Computed values

crystal, symmetry, functional, result, expt.
TlMgNpBr6, P-31c, r²SCAN+rVV10, computed smallest valence-to-conduction band separation at the same k-point 1.97 eV, -
AmOF, R-3m, HSE06, computed smallest valence-to-conduction band separation at the same k-point 3.52 eV, -
CsNaTiBr6, P312, HSE06, computed smallest valence-to-conduction band separation at the same k-point 2.95 eV; computed band-gap energy (incl. SOC) 2.88 eV, -
RbCaInCl6, P-31c, r²SCAN+rVV10, computed smallest valence-to-conduction band separation at the same k-point 4.54 eV, -
GdWO4Cl, C2/m, r²SCAN+U, computed smallest valence-to-conduction band separation at the same k-point 3.99 eV, -
Ba2BiSbSe5, Cmc2_1, HSE06, computed smallest valence-to-conduction band separation at the same k-point 0.82 eV; computed band-gap energy (incl. SOC) 0.00 eV, -
Fe2TiSi, Fm-3m, HSE06, computed smallest valence-to-conduction band separation at the same k-point 2.10 eV; computed band-gap energy (incl. SOC) 1.91 eV, "Fe2TiSi (full Heusler L2_1, Fm-3m): band gap 0.4 eV (film, 300 K, optical absorption)"
YTaNi2Sn2, Pmn21, r2SCAN, computed smallest valence-to-conduction band separation at the same k-point 0.56 eV; computed band-gap energy (incl. SOC) 0.43 eV, -